DFT results

Ga2InZnBa (Imm2)
functional: DFT (PBEsol)
E_form: -0.4 eV atom⁻¹

ScAgTlCl6 (C2)
functional: r²SCAN+rVV10 shifted to the HSE06 gap
n(589 nm) at 30° from the a axis: 1.52
RI at 589 nm (25° from the c axis): 1.73
refractive index along the b axis at 589 nm: 2.08

CuInTe2 (I-42d), temperature: 300, bands: hse06, carriers: holes, doping: 19
functional: phonons at Γ and the response to a field (r²SCAN+rVV10)
total (electronic + ionic) dielectric constant passed to AMSET: 14.0
effective polar-optical-phonon (POP) energy: 20 meV

melt-quenched amorphous Nb2O5, interstitial Cl (Cl_i), average over sites
functional: hybrid DFT (HSE06)
remark: this method failed its lab check; a learned potential made the glass
E(+1/0) - E_VBM: 2.59 eV
E_CBM - E(+1/0): 1.73 eV
E(0/-1) - E_VBM: 1.38 eV
E_CBM - E(0/-1): 2.93 eV
E(+1/-1) - E_VBM: 1.98 eV
E_CBM - E(+1/-1): 2.33 eV

Bi2Mg4O9 (P-3c1), O vacancy, site 12g at 0.03 0.37 0.92, in equilibrium with the phases into which the crystal would decompose
functional: r²SCAN with HSE06 band edges
remark: further charges may be stable
formation energy (EF = Eg/2): 1.39 eV

Sr2BaSb2 (P-3m1), electron transport
functional: r²SCAN+SOC
maximum PF/τ at 300 K: 10 ×10¹⁰ W/(m K² s)
maximum PF/τ at 600 K: 27 ×10¹⁰ W/(m K² s)
maximum PF/τ at 900 K: 41 ×10¹⁰ W/(m K² s)

SnGe4S3Te2 (R3m), ε_biax = +2.4% in the (0001) plane
functional: DFT (r2SCAN)
remark: doubtful
harmonic mean of the directional hole effective masses: 0.177 m_0

rocksalt PbSe
functional: DFT (r2SCAN)
average volume per atom: 29 Å^3/atom
expt.: volume = 28.67 Å³/atom (298 K, diffraction)

SrGa2 (P6/mmm)
functional: DFT (r2SCAN)
E_form: -0.6 eV atom⁻¹

MnCoLi2Cl6 (R3)
functional: hybrid DFT (HSE06)
maximum absolute local magnetic moment on Mn (atomic-sphere integration): 4.48 μB
maximum absolute local magnetic moment on Co (atomic-sphere integration): 2.68 μB

AgGa5Al4 (C2/m)
functional: DFT (r2SCAN)
width of the hyperbolic frequency range: 0.00 eV
mean ε2 over 800–2500 nm (interband only, no Drude term): 82

ZnPt5 (C2/m)
functional: r²SCAN+SOC
D(E) averaged from about 0.2 eV below to about 0.2 eV above EF: 0.871 states/eV per atom